Computed values

Calculations on TiWO5 (P21/c) with r2SCAN meta-GGA yield an E_f of -2.7 eV per atom. With PET-MAD-S 1.6 (machine-learned potential), we obtain for Cu2ZnSnS2Se2 (Fmm2) an average volume per atom of 21 A^3/atom. Calculations on Rb2PaI2Br4 (I4/mmm) with r2SCAN+rVV10 yield an average volume per atom of 39 A^3/atom. With r2SCAN meta-GGA, we obtain for Mg2Ge2As3P (C2) an E_above_hull of 12 meV per atom, a cohesive energy Ec of 3.26 eV per atom and a crystallographic density Dx of 3.89 g/cm^3. With DFT-LDA, we obtain for delta′-Ti2N (-3% biaxial strain in the (100) plane) a wavenumber of the lowest-lying optical phonon at the Brillouin zone centre (negative if imaginary) of 228.3 1/cm. Calculations on free carriers (electrons) in MgHg2Cd2Te5 (I-4m2) with r2SCAN + SOC (remark: The undoped crystal's own electrons and holes change the coefficient by 10 μV/K or more up to 10¹⁸ per cm³ at 900 K, and the second set's often at heavier doping and lower temperature too. Those values hang on the gap, and on giving electrons and holes the same relaxation time. r2SCAN usually makes a gap too narrow. HSE06 gives these bands a gap of 0.77 eV) yield a largest ratio of power factor to scattering time at 300 K of 0.95 ×10¹⁰ W/(m K² s), a largest ratio of power factor to scattering time at 600 K of 2.6 ×10¹⁰ W/(m K² s) and a largest ratio of power factor to scattering time at 900 K of 4.6 ×10¹⁰ W/(m K² s). With DFT (PBEsol), we obtain for chalcostibite CuSbS2 a wavenumber of the lowest-lying optical phonon at the Brillouin zone centre (negative if imaginary) of 30.78 1/cm, a mean κ_lat (T = 300 K) of 3.194 W/mK and a Tr(κL)/3 at 300 K with zero isotopic mass variance of 3.206 W/mK. When it is measured, the thermal conductivity is 1.5 W/(m K) (300 K). With r2SCAN+rVV10, we obtain for La6As2N (P21/c) a ⟨q_Bader⟩(La) of 0.90 e, a ⟨q_Bader⟩(As) of -1.81 e and a ⟨q_Bader⟩(N) of -1.76 e.